1. VTiN (No. 129): MACE-MPA-0 (machine-learned potential) formation enthalpy -1.21 eV/atom
2. (010)-oriented ScGeSe3 surface (No. 36), Se-terminated, with Se and Ge beneath: r2SCAN+rVV10 cleavage energy per unit area 17.8 meV/Å^2, directionally averaged tensile surface stress 0.1 N/m
3. AgYSi (No. 194): PBEsol formation enthalpy -0.62 eV/atom
4. tetragonal Mn2Sb (P4/nmm), neutral Mn vacancy, site 2a at 0.75 0.25 0, Mn-rich: r2SCAN formation energy before relaxation 0.33 eV, change in total magnetic moment 3.4 μ_B
5. Ba8CuSi16 (Pm): r2SCAN elastic constant C11 41.2 GPa, elastic constant C12 23.5 GPa, elastic constant C13 30.6 GPa, elastic constant C22 64.6 GPa, elastic constant C23 19.7 GPa, elastic constant C33 60.6 GPa
6. VSn4S6Se4 (P3m1): r2SCAN+rVV10 (remark: doubtful: it includes the strain energy of another functional's geometry) formation enthalpy -0.56 eV/atom
7. Cu2SrSiSe4 (No. 23): r2SCAN mean atomic volume 23.6 A^3/atom
8. Nb6VAl (Cmmm): r2SCAN with spin–orbit coupling MAE/V 0.15 MJ/m³, E_MCA 0.13 meV per magnetic atom, spin magnetization 0.11 T
9. VRb2OF5 (No. 107): r2SCAN elastic constant C11 32.5 GPa, elastic constant C12 13.8 GPa, elastic constant C13 14.8 GPa, elastic constant C33 28.5 GPa, elastic constant C44 8.5 GPa, elastic constant C66 7.1 GPa
10. Ga2Cu2YLa2 (No. 166): r2SCAN CIE L* 83, redness (a*) -1, b* coordinate in CIELAB colour space 8, metric chroma C*ab 8
11. AlCdSbPo (No. 160): HSE06 theoretical band gap Eg 0.89 eV
12. Sn2Mg2As3P (No. 5), hole transport: HSE06 with spin–orbit coupling Seebeck coefficient (1e+18 cm⁻³ doping, 900 K) 667 μV K⁻¹, Seebeck coefficient (1e+19 cm⁻³ doping, 900 K) 470 μV K⁻¹, Seebeck coefficient (1e+20 cm⁻³ doping, 900 K) 282 μV K⁻¹, Seebeck coefficient (1e+21 cm⁻³ doping, 900 K) 128 μV K⁻¹
13. lacunar spinel Mo4GaS8 (No. 216): r2SCAN mean atomic volume 18.0 A^3/atom; vs experiment: volume 17.77 Å³/atom (diffraction)
14. fluorite-type PtSn2 (Fm-3m): PBEsol lowest optical phonon frequency at Γ (imaginary shown as negative) 131.6 cm⁻¹
15. Sr2Cu(AsO4)2 (C2/m), (20-1) surface, ending in Sr over O, from the bulk band edges: HSE06 surface electron affinity (EA) 2.13 eV
16. Cr10WRe (No. 2), +1% biaxial strain in the (001) plane: HSEsol mean atomic volume 11.8 A^3/atom
17. In5CrZr (No. 123): r2SCAN DOS(EF) 0.39 per eV per atom
18. ZrPtNi3Pd (Cc): PBEsol density of electronic states g(E) within roughly 0.4 eV on either side of the Fermi level 1.051 states/eV per atom, energy relative to the ordered R3m structure -3.320 meV atom⁻¹
19. Mo10Si6C (No. 162): PET-OMat-S (machine-learned potential) B0 232 GPa
20. shcherbinaite (V2O5), H dopant on an O site (H_O) (1-fold site), 1 in 20: PBEsol unit cell dimension a 3.560 Å, b lattice parameter 11.51 Å, c 4.259 Å, mean nearest-neighbor distance dNN of the dopant site 1.619 Å, per-atom volume change ΔV/V0 -1.913 %
21. Pd14RhNi (No. 38): r2SCAN Js 0.40 T, spin polarisation at the Fermi level -70 %
22. Mn2GeSe4 (No. 62): r2SCAN dNN(Ge–Se) 2.34 Å, dNN(Mn–Se) 2.64 Å
23. K2NiF4-type SnSr2O4 (No. 139): r2SCAN Raman shift Δν̃ of the most intense peak 583 cm⁻¹, area % of the strongest Raman peak 82, scattering efficiency of the strongest Raman-active phonon 100 ×10⁻⁹ per cm per sr, sum of the scattering efficiencies of all Raman lines 120 ×10⁻⁹ per cm per sr, average high-frequency dielectric constant ε∞ 3.63
24. scheelite-type SrMoO4 (I41/a), electrons: HSE06 with spin–orbit coupling Seebeck coefficient (1e+18 cm⁻³ doping, 300 K) -618 μV K⁻¹, Seebeck coefficient (1e+19 cm⁻³ doping, 300 K) -420 μV K⁻¹, Seebeck coefficient (1e+20 cm⁻³ doping, 300 K) -228 μV K⁻¹, Seebeck coefficient (1e+21 cm⁻³ doping, 300 K) -76 μV K⁻¹
25. Bi2CoHf6 (No. 189): r2SCAN R at λ = 450 nm 47 %, R at λ = 550 nm 49 %, R at λ = 633 nm 52 %, R at λ = 650 nm 54 %
26. Li6B4O9 (No. 14): HSE06 theoretical direct gap Eg^dir 6.90 eV, theoretical E_gap with SO coupling 6.87 eV
27. PuFeLi2O6 (No. 146): HSE06 theoretical direct gap Eg^dir 2.37 eV
28. B1 MgO(100)/cubic Ge(110) interface, coincidence cell 4: r2SCAN+rVV10 separation work 0.247 J/m2, minimum interfacial distance 3.07 Å, interface dipole Δ -0.317 eV
29. C10H16N2O8Pd (P1): r2SCAN+rVV10 mean Bader effective charge QB of N -1.09 e, mean Bader effective charge QB of H 0.24 e, mean Bader effective charge QB of Pd 0.84 e, mean Bader effective charge QB of C 0.73 e, mean Bader effective charge QB of O -1.23 e
30. AuSnF (C2): r2SCAN dNN(Sn–F) 2.11 Å, dNN(Au–Sn) 2.74 Å
31. Ir2MnHf3 (No. 65): r2SCAN rigidity modulus 95 GPa, Young's modulus 248 GPa
32. BaLa2ZnO5 (I4/mcm), Li on Zn's site, in the growth that favours it most: r2SCAN with HSE06 band edges defect formation energy at mid-gap -0.86 eV